DFT results

Calculations on Sc$_{2}$CuAs (space group P2$_{1}$/m, No. 11) with r²SCAN yield an ε$_{1}$ at 633 nm of 2.6 and an Im(ε) at 633 nm of 11. With r²SCAN+U shifted to the HSE06 gap, we obtain for RbMnP2O7 (space group P21/c) a refractive index along c* at a wavelength of 589 nm of 1.62, a refractive index at 589 nm for light polarized along a of 1.74 and a n$_{b}$(589 nm) of 1.79. Calculations on Y$_{5}$ScN$_{6}$ (space group C2/m, No. 12) with HSE06 + spin-orbit coupling yield an intrinsic conductivity per unit relaxation time (σ/τ) at T = 600 K of 0.00034 ×10¹⁸ per Ω m s and an intrinsic conductivity per unit relaxation time (σ/τ) at T = 900 K of 0.019 ×10¹⁸ per Ω m s. With r²SCAN, we obtain for Hf$_{5}$TiIn$_{4}$ (space group P4/mmm, No. 123) a Hf 5d electron count per atom (filled states) of 3.1, a DOS-weighted average of E − E$_{F}$ over occupied Hf 5d states of -1.69 eV, a Ti 3d electron count per atom (filled states) of 2.8, a DOS-weighted average of E − E$_{F}$ over occupied Ti 3d states of -1.27 eV, an In 5s electron count per atom (filled states) of 1.0 and a DOS-weighted average of E − E$_{F}$ over occupied In 5s states of -6.34 eV. Calculations on InGaP$_{2}$ (space group Cm, No. 8) with MACE-MPA-0 (machine-learned potential) yield an average volume per atom of 24 Å3/atom. With r²SCAN+rVV10, we obtain for Rb$_{3}$Ce$_{2}$TbS$_{6}$ (space group C2/m, No. 12) a minimum Tb–S interatomic distance of 2.79 Å, a minimum Ce–S interatomic distance of 2.87 Å and a minimum Rb–S interatomic distance of 3.31 Å. With r²SCAN, we obtain for Cu$_{4}$HfTe$_{4}$ (space group I-42m, No. 121) a lowest zone-center optical phonon frequency (negative if imaginary) of 62.52 1/cm. With r²SCAN shifted to the HSE06 gap, we obtain for Na4CeNp3S8 (space group R-3m) a long-wavelength limit of the optical refractive index n$_{∞}$ of 2.45, an ε$_{∞}$ of 5.99, an index of refraction at 589 nm of 2.76, a long-wavelength birefringence of 0.418, a birefringence value (Δn) at λ = 589 nm of 0.671 and a lowest photon energy with direct absorption coefficient α$_{dir}$ ≥ 1 μm⁻¹ of 1.58 eV. Calculations on NaCaBeF$_{5}$ (space group C2/c, No. 15) with r²SCAN yield an electron effective mass along an axis tilted 2 degrees from [101] of 0.62 m₀ and an electron mass transverse to that direction of 0.63 m₀. Calculations on ZnPdPt2O6 (space group Cmmm) with r²SCAN yield an energy separation ΔE to the next valence band of 0.95 eV. Calculations on a hole trapped by its own lattice distortion in wurtzite indium monophosphide (space group P6$_{3}$mc, No. 186) with r²SCAN+rVV10 (remark: no self-trapped carrier was found) yield a polaron self-trapping energy of 0.00 eV. Calculations on uranyl selenite (space group P2$_{1}$/m, No. 11) with r²SCAN+rVV10 yield a C$_{46}$ of 6.5 GPa. With r²SCAN, we obtain for Pd9AlSn2 (space group P4/mmm) an ε$_{1}$ at 633 nm of -5.8 and an Im(ε) at 633 nm of 33. Calculations on Ag$_{2}$NiO$_{2}$(110) surface (space group C2/m, No. 12) (top layer O, then Ag) with r²SCAN yield a magnetization integrated within the sphere around each topmost Ni atom of 0.81 μB. In the lab, Ba3MgTa2O9 (P-3m1) shows a volume of 13.65 Å³/atom (diffraction). With optB88-vdW, we obtain for 1:2 ordered perovskite barium magnesium tantalum oxide an average volume per atom of 14 Å3/atom. Calculations on F on S's site in Li4P2S6 (space group P-3m1) (site 6i at 0.44 0.56 0.75, in the growth that favours it most) with r²SCAN with HSE06 band edges (remark: further charges may be stable) yield an energy of formation for net charge +1 with the electron chemical potential at the VBM of -0.10 eV and an energy of formation for net charge -1 with the electron chemical potential at the VBM of 3.11 eV. Calculations on Li substituting for Se (site 2 of 3) in ZrSe3 (space group P21/m) (1 in 24) with r²SCAN+D3(BJ) (remark: doubtful) yield a substitution energy of -1.3 eV. With HSE12, we obtain for KGaH (space group C2/m, No. 12) a theoretical band gap of 0.0 eV. With r²SCAN, we obtain for Sr$_{2}$Ag$_{3}$ZnGa$_{4}$ (space group P-4m2, No. 115) an avg. Bader vol. (Sr) of 19.5 Å³, an avg. Bader vol. (Ag) of 24.4 Å³, an avg. Bader vol. (Zn) of 19.2 Å³ and an avg. Bader vol. (Ga) of 20.9 Å³. Calculations on Cs2Li2PaSe4 (space group C2/m) with r²SCAN+rVV10 yield a bulk elastic modulus of 31 GPa. Calculations on palladium diphosphide (space group C2/c, No. 15) (absolute temperature 300 K) with r²SCAN yield a 50% quantile of the κ$_{L}$-weighted phonon frequency distribution of 66 1/cm and a 90% quantile of the κ$_{L}$-weighted phonon frequency distribution of 153 1/cm. With r²SCAN+rVV10, we obtain for Ba$_{2}$SiTe$_{2}$S$_{2}$(001) surface (space group P2$_{1}$/m, No. 11) (top layer Ba, then Te) an isotropic part of the surface stress tensor (positive for tension) of 0.3 N/m. In the lab, unstrained Nb3Si (Pm-3m) shows a volume of 18.79 Å³/atom (diffraction). Calculations on Cr3Si-type Nb$_{3}$Si (under biaxial strain of +3% in the (001) plane) with PBEsol yield an average volume per atom of 17 Å3/atom. Calculations on SrYSi4N7 (space group P63mc) with r²SCAN yield an EFG tensor eigenvalue V$_{zz}$ for Sr of 0.065 ×10²¹ V/m², a η of the EFG at Sr of 0.00, a size of the Sr NMR quadrupolar coupling C$_{Q}$ of 0.478 MHz, a highest-frequency Sr NQR line of 0.080 MHz, an EFG tensor eigenvalue V$_{zz}$ for Y of -1.45 ×10²¹ V/m² and a η of the EFG at Y of 0.00. With HSE06 + spin-orbit coupling, we obtain for 1T-hafnium(IV) sulfide (space group P-3m1, No. 164) a S$_{undoped}$(900 K) with DOS scattering of 187 μV K⁻¹. Calculations on a Fe$_\text{i}$ center in ferroelectric orthorhombic hafnium(IV) oxide with r²SCAN with HSE06 band edges (remark: further charges may be stable) yield a ZPL (e⁻ capture at q = +3) of 4.04 eV, a Franck–Condon shift for electron capture at charge +3 of 0.88 eV, an average phonon energy ⟨ħω⟩ for electron trapping at a defect of charge +3 of 69 meV, a HR factor S, lower limit (e⁻ capture, charge state +3) of 12.8 and an emission peak energy for radiative electron capture in charge state +3 of 3.17 eV. Calculations on Ti$_{3}$Zn (space group I4/mmm, No. 139) with r²SCAN yield an EFG tensor eigenvalue V$_{zz}$ for Zn of 2.24 ×10²¹ V/m², a η of the EFG at Zn of 0.04, a size of the Zn NMR quadrupolar coupling C$_{Q}$ of 6.62 MHz and a highest-frequency Zn NQR line of 1.99 MHz. Calculations on Cu3MnSe2S2 (space group Cmm2) with PBEsol+DMFT yield a largest paramagnetic-state d-shell local moment at long times of 2.248 μB and a largest instantaneous d-shell moment m$_{inst}$ of 2.746 μB. Calculations on CdSiAsP (space group I212121) with HSE06 yield a theoretical smallest valence-to-conduction band separation at the same k-point of 1.83 eV and a theoretical band gap with SOC of 1.80 eV. With r²SCAN+U, we obtain for a neutral v$_\text{Ti}$ center in orthorhombic GdTiO$_{3}$ (under titanium-rich conditions) a total magnetic moment change ΔM of 4 μB. With HSE06, we obtain for a Tb$_\text{Ba}$ center in BaAl$_{2}$Ge$_{2}$O$_{8}$ (space group C2/c, No. 15) (remark: 4f levels left out) a (+/−) transition level above the valence band of 4.58 eV and a (+/−) transition level below the conduction band of 1.35 eV. With r²SCANh, we obtain for YGeRuO6 (space group P-31c) a r2SCANh band gap of 2.23 eV and an E$_{g}$,dir − E$_{g}$ (r2SCANh) of 0.19 eV.